Calculated properties

| Formula | Symmetry | experiment | Method | Result |
|---|---|---|---|---|
| potassium tetrathioantimonate (K$_{3}$SbS$_{4}$) | No. 217 | - | HSEsol | calculated E$_{g}$^dir 3.54 eV; ρ 2.69 g/cm³; E$_{compound}$ − E$_{competing}$ phases 7 meV per atom |
| Hf2GeO6 | Imm2 | - | r2SCAN | calculated E$_{g}$^dir 2.93 eV |
| rock-salt TlCl | Fm-3m | density = 6.37 g/cm³ (NaCl structure); TlCl (Pm-3m): smallest direct gap = 3.42 eV, band gap = 3.22 eV (indirect) | HSEsol | calculated E$_{g}$^dir 2.90 eV; calculated E$_{gap}$ with SO coupling 2.69 eV; ρ 6.16 g/cm³; E$_{compound}$ − E$_{competing}$ phases -164 meV per atom |
| InPS$_{4}$ | No. 82 | band gap = 3.44 eV | r2SCAN+rVV10 | calculated E$_{g}$^dir 2.90 eV |
| CsPH$_{2}$ | No. 38 | - | r2SCAN | calculated E$_{g}$^dir 2.30 eV |
| La$_{4}$O$_{4}$S$_{3}$ | No. 38 | - | HSE06 | calculated E$_{g}$^dir 3.34 eV |
| Na$_{2}$PtSe$_{2}$ | No. 12 | - | HSE06 | calculated E$_{g}$^dir 2.40 eV |
| lithium tetrahydridoborate (LiBH$_{4}$) | No. 82 | - | HSE06 | calculated E$_{g}$^dir 8.37 eV |
| RbAgTe | Pmma | - | HSE06+D3 | calculated E$_{g}$^dir 1.78 eV; ρ 5.18 g/cm³; E$_{compound}$ − E$_{competing}$ phases 99 meV per atom |
| Mg$_{2}$BeP$_{2}$ | No. 156 | - | HSE06 | calculated E$_{g}$^dir 2.68 eV |
| Li4Ca2CuN3 | Cmmm | - | HSE06 | calculated E$_{g}$^dir 1.41 eV; ρ 2.62 g/cm³; E$_{compound}$ − E$_{competing}$ phases 15 meV per atom |
| KMnP | No. 129 | - | HSE06 | calculated E$_{g}$^dir 2.13 eV |
| orthorhombic barium dihydride | - | - | HSE06 | calculated E$_{g}$^dir 4.43 eV |
| NaCl-type cadmium(II) selenide | - | CdSe (P63mc): band gap = 1.8 eV (295 K) | HSE06 | calculated E$_{g}$^dir 1.91 eV |
| FeScRu$_{2}$O$_{8}$ | No. 13 | - | r2SCAN+U | calculated E$_{g}$^dir 1.06 eV |
| RbPaSe$_{3}$ | No. 166 | - | HSE06 | calculated E$_{g}$^dir 1.52 eV; calculated E$_{gap}$ with SO coupling 1.36 eV |
| LiRuF$_{6}$ | No. 163 | - | r2SCAN | calculated E$_{g}$^dir 2.08 eV |
| RaLu$_{2}$O$_{4}$ | No. 63 | - | HSE06 | calculated E$_{g}$^dir 4.47 eV; ρ 9.75 g/cm³ |
| BaTaNbO6 | P312 | - | r2SCAN | calculated E$_{g}$^dir 4.26 eV |
| Ge2As2Te5 | P-3m1 | - | HSE06 | calculated E$_{g}$^dir 0.60 eV; calculated E$_{gap}$ with SO coupling 0.30 eV |
| TiOF2 | P3121 | - | HSE06 | calculated E$_{g}$^dir 4.69 eV |
| KTlBi$_{2}$S$_{4}$ | No. 74 | - | HSE06 | calculated E$_{g}$^dir 0.59 eV |
| KHfF$_{5}$ | No. 64 | - | HSE06 | calculated E$_{g}$^dir 9.13 eV |
| MgNH | P4/nmm | - | HSE06 | calculated E$_{g}$^dir 3.21 eV |
| lithium fluoride (LiF) | No. 187 | LiF (Fm-3m): band gap = 13.6 eV (direct); LiF (rock-salt, Fm-3m): density = 2.6 g/cm³ | HSE06 | calculated E$_{g}$^dir 11.35 eV; ρ 2.66 g/cm³; E$_{compound}$ − E$_{competing}$ phases 30 meV per atom |
| Ac$_{3}$BiSe$_{3}$ | No. 161 | - | HSE06 | calculated E$_{g}$^dir 1.13 eV |
| MgBeF$_{4}$ | No. 141 | - | HSE06 | calculated E$_{g}$^dir 10.26 eV; ρ 3.11 g/cm³; E$_{compound}$ − E$_{competing}$ phases 57 meV per atom |
| ordered Na$_{0.5}$Li$_{0.5}$GaS$_{2}$ | No. 82 | - | HSE06 | calculated E$_{g}$^dir 4.07 eV |
| BeGeN$_{2}$ | No. 26 | band gap = 4.9 eV (powder, diffuse reflectance) | HSE06 | calculated E$_{g}$^dir 4.86 eV; ρ 4.99 g/cm³; E$_{compound}$ − E$_{competing}$ phases -152 meV per atom |
| Cs4UO5 | I4/m | - | HSE06 | calculated E$_{g}$^dir 3.66 eV |
| GeF$_{3}$ | No. 2 | - | r2SCAN | calculated E$_{g}$^dir 5.35 eV |
| monoclinic aluminum orthoniobate | - | - | HSE06 | calculated E$_{g}$^dir 5.37 eV |